r2SCAN with HSE06 band edges predicts that V_Ba in BaCuScS₃ (Cmcm) (defect formation energy minimized over growth conditions) has a ΔHf (EF = E_VBM + Eg/2) of -0.17 eV.

GW (G0W0 from r2SCAN) gives Ca2Ge (Pnma) a calculated lowest direct bandgap of 0.95 eV, a Z(VBM) of 0.73, a renormalisation factor Z at the conduction-band minimum of 0.74, a calculated Eg^SOC of 0.95 eV and a calculated Eg^dir (with SOC) of 0.95 eV.

r2SCAN+rVV10 gives an Al(100)/BaCu₄S₃(010) junction, fit 2 (remark: this method failed a lab check: work of separation) a work of separation W_sep of 0.495 J/m².

HSE06 hybrid DFT predicts that Na4ZnP6O18·6H2O (P-1) has a calculated band gap Eg of 7.15 eV.

r2SCAN+rVV10 predicts that AlSb₂Te₂BrCl₄ (C2/c) has an elastic constant C46 of -0.9 GPa.

SevenNet-l3i5 (machine-learned potential) gives VPdAu₆ (C2/m) a K0 of 140 GPa.

r2SCAN meta-GGA predicts that yttrium zirconate (Y₂Zr₂O₇) (Amm2) has a density of 5.58 g/cm^3, a signed distance to the hull of all other phases (positive above) of 113 meV atom⁻¹ and a cohesive energy per atom of 7.31 eV per atom.

r2SCAN+rVV10 with HSE06 band edges gives a TiN(100)/MnO(100) Schottky contact (remark: this method failed a lab check: a barrier's change between two metals on one substrate) an electron barrier height of 0.63 eV and a hole barrier height of 2.38 eV.

r2SCAN+rVV10 gives TlTcH₂Br₈ (C2/m) a heat of formation of -0.49 eV per atom.

r2SCAN meta-GGA predicts that Tl2Al2O(PO4)2 (P-1) has an energy above hull (E_hull) of 18 meV atom⁻¹, a cohesive energy per atom of 5.40 eV per atom, a density of 4.82 g/cm^3 and a SOC-corrected formation energy of -2.460 eV per atom.

r2SCAN meta-GGA predicts that Sr₂Pd₃Zn₆ (P6̄2m) has an ε2^inter(3 eV) of 6.3 and an ε2^inter(5 eV) of 3.3.

r2SCAN+rVV10 and r2SCAN predicts that Ag₂SnSe₂S (Cmc2₁) (remark: signs depend on the cell's orientation) has a piezoelectric strain constant d15 of -15.9 pC/N, a piezoelectric strain constant d24 of -10.9 pC/N, a piezoelectric strain constant d31 of -6.6 pC/N, a piezoelectric strain constant d32 of -4.1 pC/N and a piezoelectric strain constant d33 of 7.0 pC/N.

DD-RSH-CAM predicts that O vacancy in Na3Ag3W2O6F6 (R-3) has an ε(2+/0) − Ev of 3.01 eV, an Ec − ε(2+/0) of 3.11 eV, an ε(0/1-) − Ev of 3.98 eV, an Ec − ε(0/1-) of 2.13 eV, an ε(1-/2-) − Ev of 5.72 eV and an Ec − ε(1-/2-) of 0.40 eV.

r2SCAN+rVV10 gives a MnBi(101̄0)/Cu(110) junction a work of separation W_sep of 1.95 J/m², a shortest nearest-neighbour distance across the interface of 2.67 Å and a contact potential Vc of -0.122 eV.

Experiment gives Pd (Fm-3m) a volume of 14.75 Å³/atom (diffraction). vdW-DF2 predicts that palladium (Pd) has an atomic volume of 17.1 A^3/atom.

HSE06 hybrid DFT predicts that Ga_Pd in B2 PdAl (x_Ga = 25%) has a N(E) within ~0.4 eV of EF of 0.233 states/eV per atom.

r2SCAN meta-GGA gives LiAg2PS4 (I-4) an energy above hull (E_hull) of 9 meV atom⁻¹, a cohesive energy per atom of 3.35 eV per atom and a density of 3.82 g/cm^3.

r2SCAN meta-GGA gives Cd₆TiO₈ (Fm3̄m) a mean atoms-in-molecules (AIM) charge on Cd of 1.28 e, a mean atoms-in-molecules (AIM) charge on Ti of 2.35 e and a mean atoms-in-molecules (AIM) charge on O of -1.26 e.

r2SCAN with HSE06 band edges gives O_S in hexagonal digallium trisulfide (P6₁) (6a (0.01, 0.67, 0.71), allowed μi giving the lowest defect ΔHf) a formation energy at the VBM for charge state +2 of 1.31 eV, a formation energy at the VBM for charge state +1 of 0.33 eV, a formation energy at the VBM for charge state 0 of 0.52 eV, a formation energy at the VBM for charge state -1 of 3.72 eV and a formation energy at the VBM for charge state -2 of 6.39 eV.

r2SCAN meta-GGA predicts that La₃NiC₄ (C2/m) (remark: metallic, and in good metals electrons carry most of the heat) has a Pugh's ratio B/G of 3.30, a longitudinal acoustic velocity of 4.51 km s⁻¹, a shear-wave speed cs of 2.10 km s⁻¹, a Debye velocity of 2.36 km s⁻¹, a T_Debye of 272 K and a κph,min of 0.72 W m⁻¹ K⁻¹.

r2SCAN meta-GGA predicts that ordered Ta₀.₅Nb₀.₅O₂ (P2/c) has a Vzz(Ta) of 18.3 ×10²¹ V/m², a quadrupole asymmetry parameter for tantalum of 0.32, a magnitude of CQ(Ta) of 1399 MHz, a highest-frequency Ta NQR line of 297 MHz, a Vzz(Nb) of -8.47 ×10²¹ V/m² and a quadrupole asymmetry parameter for niobium of 0.13.

r2SCAN+rVV10 with HSE06 band edges predicts that V_Rb in hexagonal trirubidium antimonide (P6₃/mmc) (4f (1/3, 2/3, z) with z = 0.58) (remark: further charges may be stable) has an ε(0/1-) − Ev of 0.43 eV and an Ec − ε(0/1-) of 0.22 eV.

r2SCAN meta-GGA predicts that CaCu₃O₄ (Pm3̄n) has a spacing between the uppermost valence band and the next one of like spin of 0.09 eV.

PET-OMat-S (machine-learned potential) gives PtPbF₆ (R3̄) (remark: without LO-TO splitting) a highest-frequency Γ mode without LO–TO splitting of 560 cm-1.